DFT results

We ran r²SCAN on tetragonal Mg2Pt9Sb [P4/mmm] and found that its energy above hull is 24 meV/atom, its cohesive energy is 5.26 eV/atom, its states at Fermi level is 0.64 per eV per atom, its unenhanced Sommerfeld coefficient is 18.0 mJ/(mol K²), its density is 17.08 g/cm³ and its formation energy with spin-orbit coupling is -0.469 eV/atom.
We ran r²SCAN on Ce2Pt4Si2P [Cm] and found that its energy above hull is 2 meV/atom, its cohesive energy is 6.06 eV/atom, its states at Fermi level is 0.53 per eV per atom, its unenhanced Sommerfeld coefficient is 11.16 mJ/(mol K²) and its density is 11.24 g/cm³.
We ran r²SCAN on filled skutterudite PrFe4As12 and found that its energy above hull is 0.0 meV/atom, its states at Fermi level is 0.33 per eV per atom, its unenhanced Sommerfeld coefficient is 13.3 mJ/(mol K²), its density is 7.33 g/cm³ and its net moment without 4f moments is 0.95 μB per formula unit. In experiments on it, the Sommerfeld coefficient is 340 mJ/(mol K²) (filled skutterudite).
We ran r²SCAN on ScZnIn [P63mc] and found that its energy above hull is 0.0 meV/atom, its cohesive energy is 3.11 eV/atom, its states at Fermi level is 0.18 per eV per atom, its unenhanced Sommerfeld coefficient is 1.29 mJ/(mol K²) and its density is 6.21 g/cm³.
We ran r²SCAN on tetragonal Sc2FeAl4Ge2 [I4/mmm] and found that its energy above hull is 0.0 meV/atom, its cohesive energy is 4.40 eV/atom, its states at Fermi level is 0.38 per eV per atom, its unenhanced Sommerfeld coefficient is 8.01 mJ/(mol K²) and its density is 4.33 g/cm³.
When cubic Rh3Bi [Pm-3m] is calculated with r²SCAN, the energy above hull is 89 meV/atom, the cohesive energy is 4.66 eV/atom, the states at Fermi level is 0.41 per eV per atom, the unenhanced Sommerfeld coefficient is 3.84 mJ/(mol K²), the density is 13.43 g/cm³ and the formation energy with spin-orbit coupling is 0.057 eV/atom.
We ran r²SCAN on LaNi4Cu [P-6m2] and found that its energy above hull is 2 meV/atom, its cohesive energy is 4.63 eV/atom, its states at Fermi level is 0.74 per eV per atom, its unenhanced Sommerfeld coefficient is 10.50 mJ/(mol K²) and its density is 8.51 g/cm³. In the lab, LaNi4Cu (Haucke compound, P6/mmm) shows a Sommerfeld coefficient of 31.8 mJ/(mol K²) (polycrystal, low-temperature calorimetry).
We ran r²SCAN on monoclinic K3Ac2CdO6 [C2/m] and found that its energy above hull is 86 meV/atom, its cohesive energy is 4.48 eV/atom, its states at Fermi level is 0.37 per eV per atom, its unenhanced Sommerfeld coefficient is 10.6 mJ/(mol K²), its density is 5.85 g/cm³ and its formation energy with spin-orbit coupling is -2.181 eV/atom.
When orthorhombic Zr4C3O [Cmmm] is calculated with r²SCAN, the energy above hull is 6 meV/atom, the cohesive energy is 7.58 eV/atom, the states at Fermi level is 0.22 per eV per atom, the unenhanced Sommerfeld coefficient is 4.24 mJ/(mol K²) and the density is 6.75 g/cm³.
When tetragonal Ta4Sb [I4/m] is calculated with r²SCAN, the energy above hull is 108 meV/atom, the cohesive energy is 6.91 eV/atom, the states at Fermi level is 0.64 per eV per atom, the unenhanced Sommerfeld coefficient is 7.60 mJ/(mol K²), the density is 15.12 g/cm³ and the formation energy with spin-orbit coupling is -0.054 eV/atom.
When rhombohedral TmCo12B6 [R-3m] is calculated with r²SCAN, the energy above hull is 32 meV/atom, the states at Fermi level is 0.60 per eV per atom, the unenhanced Sommerfeld coefficient is 26.8 mJ/(mol K²), the density is 8.49 g/cm³ and the net moment without 4f moments is 9.57 μB per formula unit.
We ran r²SCAN on monoclinic CaMg11Ag [C2/m] and found that its energy above hull is 14 meV/atom, its cohesive energy is 1.89 eV/atom, its states at Fermi level is 0.48 per eV per atom, its unenhanced Sommerfeld coefficient is 14.7 mJ/(mol K²) and its density is 2.27 g/cm³.
When tetragonal Nb2MoB2 [P4/mbm] is calculated with r²SCAN, the energy above hull is 0.0 meV/atom, the cohesive energy is 6.89 eV/atom, the states at Fermi level is 0.26 per eV per atom, the unenhanced Sommerfeld coefficient is 3.10 mJ/(mol K²) and the density is 8.25 g/cm³.
We ran r²SCAN on orthorhombic Ta14WSn [Cmmm] and found that its energy above hull is 50 meV/atom, its cohesive energy is 7.68 eV/atom, its states at Fermi level is 1.06 per eV per atom, its unenhanced Sommerfeld coefficient is 40.0 mJ/(mol K²), its density is 16.32 g/cm³ and its formation energy with spin-orbit coupling is -0.017 eV/atom.
When tetragonal NbMoAl6 [P4/mmm] is calculated with r²SCAN, the energy above hull is 20 meV/atom, the cohesive energy is 4.60 eV/atom, the states at Fermi level is 0.11 per eV per atom, the unenhanced Sommerfeld coefficient is 2.16 mJ/(mol K²) and the density is 4.74 g/cm³.
When orthorhombic MnSb [Pmma] is calculated with r²SCAN, the energy above hull is 137 meV/atom, the cohesive energy is 2.99 eV/atom, the states at Fermi level is 0.47 per eV per atom, the unenhanced Sommerfeld coefficient is 2.20 mJ/(mol K²), the density is 6.65 g/cm³ and the formation energy with spin-orbit coupling is -0.097 eV/atom. Measurements on MnSb (NiAs type, P63/mmc) find a density of 6.86 g/cm³. Measurements on MnSb (P63/mmc) find a formation enthalpy of -50 kJ/mol (298 K, thermochemical tables).
We ran r2SCAN+rVV10 on monoclinic Y6CTe5 [C2/m] and found that its energy above hull is 0.0 meV/atom, its cohesive energy is 5.29 eV/atom, its states at Fermi level is 0.56 per eV per atom, its unenhanced Sommerfeld coefficient is 16.0 mJ/(mol K²), its density is 6.07 g/cm³ and its formation energy with spin-orbit coupling is -1.429 eV/atom.
When Y2AgIn3 [Pmm2] is calculated with r²SCAN, the energy above hull is 30 meV/atom, the cohesive energy is 3.59 eV/atom, the states at Fermi level is 0.54 per eV per atom, the unenhanced Sommerfeld coefficient is 7.68 mJ/(mol K²) and the density is 7.15 g/cm³.
When hexagonal ErZnAl [P63/mmc] is calculated with r²SCAN, the energy above hull is 27 meV/atom, the states at Fermi level is 0.60 per eV per atom, the unenhanced Sommerfeld coefficient is 4.26 mJ/(mol K²) and the density is 7.20 g/cm³.
When tetragonal YRuRh2B [P4/mmm] is calculated with r²SCAN, the energy above hull is 46 meV/atom, the cohesive energy is 6.14 eV/atom, the states at Fermi level is 0.53 per eV per atom, the unenhanced Sommerfeld coefficient is 6.25 mJ/(mol K²) and the density is 9.28 g/cm³.
We ran r²SCAN on AlB2-type ZrB2 [P6/mmm] and found that its energy above hull is 0.0 meV/atom, its cohesive energy is 7.09 eV/atom, its states at Fermi level is 0.09 per eV per atom, its unenhanced Sommerfeld coefficient is 0.66 mJ/(mol K²) and its density is 6.07 g/cm³. In experiments on it, the cohesive energy is 7.11 eV per atom (hexagonal, atomization energy from thermochemical data at 298 K), the Sommerfeld coefficient is 0.93 mJ/(mol K²) and the density is 6.2 g/cm³.
When tetragonal ScMgAg2 [P4/mmm] is calculated with r²SCAN, the energy above hull is 24 meV/atom, the cohesive energy is 3.11 eV/atom, the states at Fermi level is 0.54 per eV per atom, the unenhanced Sommerfeld coefficient is 5.04 mJ/(mol K²) and the density is 6.20 g/cm³.
When orthorhombic Sr3Pt4Zn4 [Immm] is calculated with r²SCAN, the energy above hull is 12 meV/atom, the cohesive energy is 3.85 eV/atom, the states at Fermi level is 0.37 per eV per atom, the unenhanced Sommerfeld coefficient is 9.6 mJ/(mol K²), the density is 9.03 g/cm³ and the formation energy with spin-orbit coupling is -0.723 eV/atom.
We ran r²SCAN on monoclinic Ti2Nb5Mo4 [C2/m] and found that its energy above hull is 31 meV/atom, its cohesive energy is 5.90 eV/atom, its states at Fermi level is 1.08 per eV per atom, its unenhanced Sommerfeld coefficient is 28.2 mJ/(mol K²) and its density is 8.49 g/cm³.